Simulation summary

| Formula | Space group | System | Functional | Remark | Result | measured |
|---|---|---|---|---|---|---|
| cubic MgTe | F-43m | temperature: 600, bands: hse06, carriers: electrons, doping: 19 | r2SCAN's bands fitted to HSE06's (with spin-orbit coupling) | - | E<sub>g</sub> used (HSE06+SOC) 2.99 eV | - |
| HfSiO4 | I41/amd | Al on Si's site next to Y on Hf's site | r2SCAN | - | complex binding energy for Al<sub>Si</sub>[0] + Y<sub>Hf</sub>[−1] ⇌ (Al<sub>Si</sub>-Y<sub>Hf</sub>)[−1] (positive means attraction) -0.08 eV; complex binding energy for Al<sub>Si</sub>[−1] + Y<sub>Hf</sub>[−1] ⇌ (Al<sub>Si</sub>-Y<sub>Hf</sub>)[−2] (positive means attraction) -0.46 eV | - |
| rhombohedral BiCaLaTe | R3m | - | r2SCAN+rVV10 | - | closest Ca–Bi contact distance 3.22 angstrom; closest La–Bi contact distance 3.23 angstrom; closest Ca–Te contact distance 3.26 angstrom | - |
| RbPrCdSe3 | Cmcm | - | PBEsol | - | formation energy per atom -1.31 eV per atom | - |
| monoclinic Ir<sub>2</sub>Mg<sub>8</sub>Zn | C2/m | - | r2SCAN | - | V<sub>zz</sub>(Zn) 4.75 ×10²¹ V/m²; Zn quadrupolar asymmetry parameter η<sub>Q</sub> 0.97; magnitude of the Zn quadrupole coupling constant 14.0 MHz; highest-frequency Zn NQR line 3.72 MHz | - |
| InGaAl2Sb2As2 | Cm | - | HSE06 | - | min. optical phonon freq. at Γ (imag. as negative) 44.08 cm⁻¹ | - |
| orthorhombic perovskite CaO<sub>3</sub>Zr | - | Al on the Zr site, in the growth that favours it most | r2SCAN with HSE06 band edges | further charges may be stable | energy of defect formation with the Fermi level at the gap centre 0.28 eV | - |
| double perovskite La<sub>2</sub>MgO<sub>6</sub>Ti | - | - | HSE06 | - | cell volume per atom 12.2 Å^3/atom | volume 12.10 Å³/atom (diffraction) |
| AgCrF4 | P21/c | - | r2SCAN+U | - | average Bader volume of Ag 19.6 Å^3; average Bader volume of Cr 7.5 Å^3; average Bader volume of F 12.5 Å^3 | - |
| tetragonal F<sub>5</sub>K<sub>2</sub>Pd | P4/mmm | - | HSE06 | - | theoretical band-gap energy 2.84 eV | - |
| tetragonal O<sub>5</sub>Sc<sub>2</sub>Sr<sub>2</sub> | P4/mmm | -2% uniaxial strain along [100] | rigid-ion Morse (force field) | - | cell volume per atom 14.8 Å^3/atom | - |
| YSi3N5 | P212121 | Y vacancy, in the growth that favours it most | r2SCAN with HSE06 band edges | - | formation energy at the VBM for charge state +3 4.88 eV; formation energy at the VBM for charge state +1 6.22 eV; formation energy at the VBM for charge state -2 9.26 eV; formation energy at the VBM for charge state -3 11.31 eV | - |
| tetragonal CdKSb | P4/nmm | - | r2SCAN+rVV10 | - | closest Cd–Sb contact distance 2.96 angstrom; closest K–Sb contact distance 3.55 angstrom | - |
| ZnMnCr4S8 | F-43m | - | HSE06 | - | ion-clamped dielectric constant 7.36; n 2.71; birefringence δ 0.000; below-gap reflectance 0.213; electronic polarizability 41.1 Å³ per formula unit | - |
| tetragonal ordered Cd<sub>0.4</sub>Hg<sub>0.6</sub>Te | I-4m2 | - | PET-OMat-S (machine-learned potential) | - | bulk elastic modulus 33 GPa | - |
| marrite (AgAsPbS<sub>3</sub>) | - | F on the S site, site 4e at 0.28 0.05 0.16, in the growth that favours it most | r2SCAN with HSE06 band edges | further charges may be stable | formation energy at the VBM for charge state +1 -0.15 eV; formation energy at the VBM for charge state 0 1.08 eV; formation energy at the VBM for charge state -1 2.26 eV | - |
| 2H-NbS<sub>2</sub> | - | +1.2% biaxial strain in the (0001) plane | BEEF-vdW | - | electronic density of states near the Fermi level (within about 0.2 eV) 0.992 states/eV per atom; energy relative to the unstrained structure 3.815 meV per atom; avg. in-plane stress (+ = tension) 2.474 GPa | - |
| tetragonal Cs<sub>4</sub>CuO<sub>2</sub>RbTe | P4/mmm | +3.38% shear strain between [110] and [001] | r2SCAN | - | min. optical phonon freq. at Γ (imag. as negative) 28.82 cm⁻¹ | - |
| monoclinic As<sub>2</sub>Se<sub>3</sub> | C2/m | at 300 K | r2SCAN+rVV10 | - | frequency at 50% cumulative lattice thermal conductivity 34 cm⁻¹; frequency at 90% cumulative lattice thermal conductivity 101 cm⁻¹ | - |
| tetragonal PtRhTaZn | I-4m2 | - | HSE06 | - | theoretical band-gap energy 0.00 eV | - |
| orthorhombic GaSc<sub>5</sub> | Cmmm | - | r2SCAN | - | net magnetization 0.00 μB per atom | - |
| hexagonal K<sub>5</sub>O<sub>12</sub>Pu<sub>3</sub> | P-62m | - | HSE06 | - | theoretical energy gap for one spin direction 3.79 eV | - |
| trigonal BaInSn | P3m1 | - | r2SCAN | - | plasma frequency ω<sub>p</sub> 3.17 eV; r.m.s. Fermi speed 5.73 ×10⁵ m/s; ρλ 28.7 ×10⁻¹⁶ Ω m²; ħω_p,min 3.14 eV; largest principal plasma frequency 3.21 eV; ρ × λ (best axis) 27.7 ×10⁻¹⁶ Ω m² | - |
| hexagonal Ir<sub>6</sub>TaW | P-6m2 | -2% biaxial strain in the (0001) plane | PBEsol | - | theoretical band-gap energy 0.00 eV | - |
| hexagonal BaPd<sub>6</sub>Sb<sub>4</sub> | P-6m2 | - | r2SCAN | - | unscreened Drude ħω_p 3.89 eV; lowest of the three principal unscreened plasma energies 3.55 eV; ħω of the lowest plasmon 13.18 eV; plasmonic quality factor −ε<sub>1</sub>/ε<sub>2</sub> at 633 nm 0.49; solar-weighted absorptance of an optically thick sample 40 %; T<sub>vis</sub> of a 10 nm film 41 % | - |
| monoclinic ordered MgSn<sub>0.5</sub>Ge<sub>0.5</sub>O<sub>3</sub> | C2/m | - | HSE06 | - | average distance from Ge to its 6 nearest neighbors 1.921 angstrom; average distance from Sn to its 6 nearest neighbors 2.056 angstrom | - |
| γ-GeSe | - | at 300 K | r2SCAN+rVV10 | - | cubic anharmonicity of the forces at classical thermal amplitudes as a percentage of the harmonic term 19; Γ<sub>4ph</sub> as a percentage of Γ<sub>total</sub> for heat-carrying phonons 7; wave-like tunneling share of κ<sub>L</sub> in percent 2 | - |
| hexagonal C<sub>6</sub>FLi<sub>3</sub>N<sub>6</sub>O<sub>6</sub>Sr<sub>2</sub> | P6<sub>3</sub>/m | - | r2SCAN shifted to the HSE06 gap | - | long-wavelength limit of the optical refractive index n<sub>∞</sub> 1.79; ion-clamped dielectric constant 3.22; real part of the complex refractive index at 589 nm 1.82; optical birefringence (λ → ∞) 0.309; Δn(589 nm) 0.334; Abbe number V<sub>d</sub> 37 | - |
| orthorhombic P<sub>2</sub>SeY<sub>3</sub> | Immm | - | r2SCAN | - | imaginary part of the dielectric constant due to interband transitions at 0.5 eV 1.7; imaginary part of the dielectric constant due to interband transitions at 0.75 eV 1.2; imaginary part of the dielectric constant due to interband transitions at 1 eV 0.69; imaginary part of the dielectric constant due to interband transitions at 1.25 eV 0.41; imaginary part of the dielectric constant due to interband transitions at 1.5 eV 0.30; imaginary part of the dielectric constant due to interband transitions at 2 eV 2.4 | - |
| La2Ir3AgSn4 | P-4m2 | - | r2SCAN | - | imaginary part of the dielectric constant due to interband transitions at 0.5 eV 67; imaginary part of the dielectric constant due to interband transitions at 0.75 eV 58; imaginary part of the dielectric constant due to interband transitions at 1 eV 36; imaginary part of the dielectric constant due to interband transitions at 1.25 eV 26; imaginary part of the dielectric constant due to interband transitions at 1.5 eV 14; imaginary part of the dielectric constant due to interband transitions at 2 eV 12 | - |
| SrLa2HfO6 | R3 | - | r2SCAN | without LO-TO splitting | top zone-centre optical mode 637 cm⁻¹ | - |
| trigonal BrCsO<sub>6</sub>Ti | P312 | - | r2SCAN | - | ρ 3.989 g/cm3; average nearest-neighbour interatomic distance 1.950 angstrom; unit-cell edge length a 5.036 angstrom; unit cell dimension c 6.758 angstrom; mean distance between the bromine site and the 6 closest atoms 1.792 angstrom | - |